DFT results

We ran PBEsol on GdOF (gadolinium oxide fluoride) (P4/nmm) and found that its density is 8.860 g/cm³, its mean NN distance is 2.301 Å, its a is 3.433 Å, its unit-cell parameter c is 6.116 Å and its average O-site bond length (13 nearest neighbors) is 2.713 Å. As measured, GdOF (phase not stated) has a density of 7.67 g/cm³.

We ran r2SCAN on YAl (Cmcm) and found that its number of 4d electrons per yttrium atom in filled states is 1.9, its centroid of the occupied Y 4d PDOS (E_F = 0) is -1.31 eV, its number of 3p electrons per aluminum atom in filled states is 2.5 and its centroid of the occupied Al 3p PDOS (E_F = 0) is -1.68 eV.

We ran a dielectric-dependent hybrid+SOC on the KTa0.5Nb0.5O3–La0.5Bi0.5GaO3 heterointerface, (001) orientation, at the in-plane lattice constant of La0.5Bi0.5GaO3 and found that its VBM of KTa0.5Nb0.5O3 relative to La0.5Bi0.5GaO3 is -0.775 eV, its calculated E_g(KTa0.5Nb0.5O3) is 3.399 eV and its calculated E_g(La0.5Bi0.5GaO3) is 4.082 eV.

When double perovskite barium manganese tungstate is calculated with r2SCAN (remark: not the ground state), the modulus of rigidity (Hill average) is 67.93 GPa, the polycrystalline Young's modulus (Hill) is 174.9 GPa, the c11 is 208.4 GPa, the c12 is 101.5 GPa, the c44 is 79.76 GPa and the max. atomic spin moment m_s is 4.494 Bohr magnetons. In experiments on it, the ordered moment is 4.5 μB (cubic double perovskite, for Mn, 2 K, neutron powder diffraction).

When Ti4S2Se5Te (P3m1) is calculated with v2-sregTM, the density of electronic states g(E) within roughly 0.4 eV on either side of the Fermi level is 0.385 states/eV per atom.

When AgZnPS4 (Pna2_1) is calculated with r2SCAN, the E_above_hull is 0.0 meV atom⁻¹, the crystal binding energy relative to isolated atoms is 3.26 eV atom⁻¹ and the density is 3.77 g/cm³. When it is measured, the density is 3.829 g/cm³ (orthorhombic, calculated from X-ray cell).

When Co3AgAl4 (P4/mmm) (at 6 GPa) is calculated with HSE12s (remark: doubtful: the k-mesh, or the interpolation on it, may be too coarse), the density of electronic states g(E) within roughly 0.2 eV on either side of the Fermi level is 0.239 states/eV per atom.

We ran r²SCAN and r²SCAN+rVV10 on SbAs3Se6 (P2_1/m) and found that its high-frequency dielectric constant ε_∞ is 15.6, its lattice contribution to the static dielectric constant is 54.7, its refractive index is 3.95, its birefringence is 1.339, its reflectance in the transparent region below the gap is 0.355 and its high-frequency polarizability α_∞ is 50.8 Å³ per formula unit.

When a Ti self-interstitial (Ti_i) in TiSi2O6 (C2/c) is calculated with HSE06 (remark: further charges may be stable), the charge-state transition level (4+/3+) referenced to the VBM is 0.91 eV, the charge-state transition level (4+/3+) under the CBM is 4.31 eV, the charge-state transition level (3+/2+) referenced to the VBM is 3.11 eV, the charge-state transition level (3+/2+) under the CBM is 2.10 eV, the charge-state transition level (2+/+) referenced to the VBM is 3.22 eV and the charge-state transition level (2+/+) under the CBM is 2.00 eV.

When CaNi2Al3 (P6/mmm) is calculated with r2SCAN, the wavelength at the reflectance minimum is 520 nm and the R_min at the reflectivity dip is 43 %.

We ran r2SCAN on V6IrPt (Pm-3) and found that its atomic volume is 13.6 A^3/atom.

We ran PBEsol on Ba2Zn2Ge (C2/c) and found that its bulk elastic modulus is 32 GPa.

When UHSe (P-6m2) is calculated with r2SCAN, the mean atoms-in-molecules (AIM) charge on U is 1.79 e, the mean atoms-in-molecules (AIM) charge on H is -0.60 e and the mean atoms-in-molecules (AIM) charge on Se is -1.19 e.

When Cu2Br3Cl (Pm) is calculated with BEEF-vdW (remark: doubtful: it relaxed to a cell whose proportions differ from the given one's by over 8%), the atomic volume is 28.7 A^3/atom.

We ran r2SCAN on Ba8Sr6Pt (R-3) and found that its quadrupole asymmetry parameter for strontium is 0.61.

We ran r²SCAN+rVV10 on the interface between Rh(001) and CaTiO3(001) and found that its interfacial spacing d is 1.95 Å.